Researchers measured TbHg (Pm-3m, 2 atoms per cell, diffraction) and found that its cell volume V is 50 Å³.
When Cr7Se8 (C2/m, 30 atoms per cell, diffraction) is measured, the cell volume V is 559 Å³.
When FeIn2S4 (alloy, Fd-3m, 56 atoms per cell) is measured, the cell volume V is 1200 Å³.
When FeSe (tetragonal, PbO type, P4/nmm, 4 atoms per cell, Se-deficient FeSe1-x) is measured, the cell volume V is 79 Å³.
Researchers measured CuS (hexagonal, P63/mmc, 12 atoms per cell) and found that its cell volume V is 207 Å³.
When Y2NCl3 (Pbcn, 24 atoms per cell) is measured, the cell volume V is 520 Å³.
When FeNiGe (P63/mmc, Z = 2, powder XRD) is measured, the cell volume V is 71 Å³.
When YBa2Cu3O6 (tetragonal, P4/mmm, Z = 1, ceramic, 298 K, neutron powder diffraction) is measured, the cell volume V is 175 Å³.
When La5Ti2CuS5O7 (Pnma, Z = 4, diffraction) is measured, the cell volume V is 1400 Å³.
When TaAgO3 (R3c, hexagonal axes, 30 atoms per cell, diffraction) is measured, the cell volume V is 363 Å³.
Researchers measured K3GaF6 (cubic cryolite type, Fm-3m, Z = 4, Rietveld refinement) and found that its cell volume V is 620 Å³.
When NaCSN (Pnma, Z = 4, diffraction) is measured, the cell volume V is 310 Å³.